orthorhombic HfFeAl (Imma, no. 74)
functional: r2SCAN meta-GGA
magnitude of the spin contribution to the hafnium magnetic moment in the presence of SOC: 0.41 μ_B
magnitude of the spin contribution to the iron magnetic moment in the presence of SOC: 2.30 μ_B
total spin moment M_spin with spin–orbit coupling (SOC): 1.42 μB per formula unit

monoclinic LiRuO₂ (C2/m, no. 12), gap: own, wavelength: 248, period: 100, width: 30, height: 150
functional: r2SCAN, with independent particles
film refractive index at 248 nm: 2.62
film extinction coefficient at 248 nm: 0.32

hcp Ca (P6₃/mmc, no. 194)
functional: SCAN
electronic DOS in a window of about ±0.4 eV centered on the Fermi energy: 1.300 states/eV per atom

orthorhombic NdNiO₃ (Pnma, no. 62)
functional: r2SCAN+U
abs. cross section per particle volume (small sphere in water, 400–700 nm): 17 μm²/μm³
abs. cross section per particle volume (small sphere in water, 700–1350 nm): 16 μm²/μm³

tetragonal PdCu₂Al₃ (P4/mmm, no. 123), -0.8% biaxial strain in the (001) plane
functional: EAM (force field)
remark: doubtful: it relaxed to a cell whose proportions differ from the given one's by over 8%
atomic volume: 15.1 Å³ per atom

tetragonal BaMg₂P₂ (I4/mmm, no. 139)
functional: r2SCAN meta-GGA
atomic volume: 24.1 Å³ per atom

monoclinic Zr₂NbSe₄ (C2/m, no. 12)
functional: r2SCAN meta-GGA
remark: metallic, and in good metals electrons carry most of the heat
Pugh's ductility index (B/G): 1.80
longitudinal elastic wave velocity (vl): 4.64 km s⁻¹
shear sound velocity: 2.62 km s⁻¹
average speed of sound: 2.91 km s⁻¹
ΘD: 308 K
minimum lattice thermal conductivity κ_min: 0.69 W/m-K

CsTlMgSnO4 (R3)
functional: a hybrid's calculation of manganese's light (HSE06 ΔSCF on r2SCAN+U's structure, scaled to measurement)
photon energy of Mn(II) emission: 2.31 eV

trigonal Sc₂MnNi₂Sn (P-3m1, no. 164)
functional: MACE-MPA-0 (machine-learned potential)
remark: without LO-TO splitting
maximum zone-center phonon frequency (no LO-TO splitting): 217 cm-1

rock-salt GdBi
functional: r2SCAN meta-GGA
incompressibility: 56 GPa

CuGaF6 (R-3), at 300 K
functional: r2SCAN meta-GGA
lattice thermal conductivity along the a axis: 12 W/m-K
κL,b: 12 W/m-K
lattice thermal conductivity along [001]: 18 W/m-K

orthorhombic RhF₄ (Fdd2, no. 43)
functional: r2SCAN meta-GGA
average Bader volume of Rh: 10.6 Å³
average Bader volume of F: 13.0 Å³

tetragonal MoNi₂Cu (P4/mmm, no. 123)
functional: DFT (PBEsol)
formation energy: -0.02 eV atom⁻¹

cubic Co₂NbIn (Fm-3m, no. 225)
functional: r2SCAN meta-GGA
wavelength at the reflectance minimum: 500 nm
reflectance R(λ_dip): 57 %

HfMnCo2 (Fm-3m)
functional: r2SCAN meta-GGA
ħω_p (intraband, unscreened): 4.40 eV
lowest plasmon energy: 9.70 eV
absorptance averaged over the solar spectrum in the opaque limit: 49 %
light transmittance τv of a 10 nm layer: 21 %
average imaginary part of the interband relative permittivity (800–2500 nm): 12

tetragonal Ca₃Co(SeO₃)₄ (I4₁/a, no. 88)
functional: r2SCAN+U
incompressibility: 51 GPa

GdTi2O5 (Pbam)
functional: r2SCAN+U
root-mean-square displacement of Gd along one axis at 298 K: 0.070 Å
root-mean-square displacement of Ti along one axis at 298 K: 0.064 Å
root-mean-square displacement of O along one axis at 298 K: 0.084 Å

Al7P2As3Sb2 (R3m), +3% biaxial strain in the (10-10) plane, other dimensions held
functional: DFT (PBEsol)
frequency of the lowest Γ-point optical mode (negative values denote imaginary frequencies): 35.75 cm-1

Ba4Zr3O10 (I4/mmm), Zr vacancy, site 4e at 0 0 0.14
functional: HSE06 hybrid DFT
(0/2-) defect level above the top of the valence band: 1.36 eV
(0/2-) defect level below the bottom of the conduction band: 3.33 eV
(2-/4-) defect level above the top of the valence band: 1.82 eV
(2-/4-) defect level below the bottom of the conduction band: 2.86 eV

amorphous Zr60La21Ta19 oxide
functional: r2SCAN+rVV10
remark: a learned potential made the glass
dens.: 6.197 g/cc
modulus of elasticity: 116.307 GPa
⟨CN_cation⟩: 6.522
average bond distance: 2.200 Å
formation energy: -3.571 eV atom⁻¹

LuScO3 (P63cm)
functional: r2SCAN meta-GGA
shear modulus μ: 77 GPa
modulus of elasticity: 200 GPa

orthorhombic Dy₂ZnS₄ (Pnma, no. 62), Sᵢ
functional: HSE06 hybrid DFT
remark: further charges may be stable; 4f levels left out
(4+/2+) defect level above the top of the valence band: 0.27 eV
(4+/2+) defect level below the bottom of the conduction band: 3.06 eV
(2+/0) defect level above the top of the valence band: 0.49 eV
(2+/0) defect level below the bottom of the conduction band: 2.83 eV
(0/2-) defect level above the top of the valence band: 2.20 eV
(0/2-) defect level below the bottom of the conduction band: 1.12 eV

trigonal Rb₃Zn₂MnF₉ (P-3m1, no. 164)
functional: r2SCAN+U
Vzz(Zn): 0.07 ×10²¹ V/m²
quadrupole asymmetry parameter for zinc: 0.07
size of the Zn NMR quadrupolar coupling CQ: 0.207 MHz
highest ν_NQR(Zn): 0.062 MHz
Vzz(Mn): -0.166 ×10²¹ V/m²
quadrupole asymmetry parameter for manganese: 0.02

monoclinic Na₂AcPuSe₄ (P2/m, no. 10)
functional: r2SCAN+rVV10
electron effective mass: 9.10 m_e

LaInSe2 (Amm2), electrons
functional: HSE06 + SOC
peak τ-scaled power factor σS²/τ at 900 K under the constraint abs(S) ≥ 100 μV K⁻¹: 37 ×10¹⁰ W/(m K² s)

tetragonal Hf₆AlSn (P4/mmm, no. 123)
functional: r2SCAN meta-GGA
incompressibility: 115 GPa

orthorhombic VRuP (Pnma, no. 62)
functional: r2SCAN meta-GGA
DOS at the Fermi level: 0.27 per eV per atom

cubic Cs₂CaMnF₆ (Fm-3m, no. 225)
functional: r2SCAN+U
Vzz(Cs): 0.00 ×10²¹ V/m²
Vzz(Ca): 0.00 ×10²¹ V/m²
Vzz(Mn): 0.00 ×10²¹ V/m²
Vzz(F): 4.31 ×10²¹ V/m²
quadrupole asymmetry parameter for fluorine: 0.00

defect chalcopyrite ZnGa₂Te₄ (I-4, no. 82), mobile holes (h⁺)
functional: HSE06 + SOC
thermoelectric power at 600 K and a carrier density of 1e+18 cm⁻³: 556 μV/K
thermoelectric power at 600 K and a carrier density of 1e+19 cm⁻³: 361 μV/K
thermoelectric power at 600 K and a carrier density of 1e+20 cm⁻³: 182 μV/K
thermoelectric power at 600 K and a carrier density of 1e+21 cm⁻³: 63 μV/K

CoTeO4 (P21/c)
functional: r2SCAN+U
slope of Eg versus pressure: 9.4 meV/GPa
calculated slope of Eg versus the natural logarithm of volume: -1.45 eV
calculated rate of change of the minimum vertical gap with the natural logarithm of volume: -1.72 eV
logarithmic volume derivative of the magnetic moment: 0.05
B: 155 GPa

scheelite LuNbO₄
functional: r2SCAN meta-GGA
crystallographic density Dx: 7.731 g/cc
average nearest-neighbor distance: 1.944 Å
lattice parameter a: 5.134 Å
unit cell dimension c: 10.82 Å
average Nb-site bond length (4 nearest neighbors): 1.876 Å

trigonal Rb₂RhF₆ (P-3m1, no. 164)
functional: r2SCAN meta-GGA
formation energy: -2.46 eV atom⁻¹